First-principles data

1. SrCaCu2 (Amm2): PET-OMat-S (machine-learned potential) VRH shear modulus G 16.41 GPa, modulus of elasticity (Hill average) 41.85 GPa, ν (Hill average) 0.275, isotropic aggregate V_P 3.608 km s⁻¹, polycrystalline shear wave velocity 2.010 km s⁻¹, Debye temperature from elastic constants 224.8 K
2. Ti6MoFe (I4/mmm), +2.25% axial strain in the [001] direction: r2SCAN meta-GGA mean ε_trans -0.583 %
3. ScAu4 (I4/m), (110) surface, ending in Au over Au and Sc: r2SCAN meta-GGA outward relaxation of surface Au atoms relative to the slab center -0.09 Å
4. B20 MnSi: BLYP volume per atom 12.1 A^3/atom; vs expt.: volume 11.82 Å³/atom (diffraction)
5. CsKS (F-43m): DFT-LDA volume per atom 36.3 A^3/atom
6. Cr4ZnC2As (P-6m2): r2SCAN meta-GGA stiffness coefficient c11 249 GPa, stiffness coefficient c12 109 GPa, stiffness coefficient c13 72.5 GPa, stiffness coefficient c33 205 GPa, stiffness coefficient c44 82.2 GPa
7. V4Si3Ge (R3): PET-OMAD-S (machine-learned potential) volume per atom 13.2 A^3/atom
8. V9InSn2 (P4_2/mmc), u: 4.5, double counting: fixed, bands: pbesol, kelvin: 600: PBEsol+DMFT at 600 K with U = 4.5 eV and a fixed double counting magnetic-ion contribution to the states at the poorer edge of the DMFT gap (0 if there is no gap or a wide band sets it) 0.00 %
9. LaIn2BiSe4 (P2/m): DFT (PBEsol) (remark: without LO-TO splitting) highest phonon wavenumber at q = 0 (without LO–TO splitting) 155 cm^-1
10. SiGe(110) on top of AgCoO2(10-10): r2SCAN+rVV10 ideal work of separation (W_sep) 1.67 J/m², shortest distance across the interface 1.70 Å, dipole potential step across the interface 0.106 eV
11. Ti3AlC (Pm-3m): HSEsol frequency of the lowest Γ-point optical mode (negative values denote imaginary frequencies) 222.4 cm^-1
12. CsMn(CN)3 (Fm-3m): r2SCAN meta-GGA real part ε_1 of the complex permittivity for 633 nm light 2.4, imaginary part of the dielectric function at 633 nm 0.25
13. AgPbInF6 (P4_2nm): r2SCAN meta-GGA energy above the convex hull 48 meV atom⁻¹, cohesion energy 3.82 eV per atom, ρ_calc 5.82 g cm⁻³, energy of formation including the spin-orbit interaction -2.293 eV per atom
14. SnGeSiO6 (P312), -3% biaxial strain in the (0001) plane: rigid-ion Morse (force field) strain energy 32.19 meV atom⁻¹, mean biaxial stress (tension positive) -18.14 GPa
15. CuAl2Si2O7F2 (Pnma): r2SCAN+U E_form -3.04 eV per atom
16. Y3Te2 (R-3m): r2SCAN meta-GGA volume per atom 31.1 A^3/atom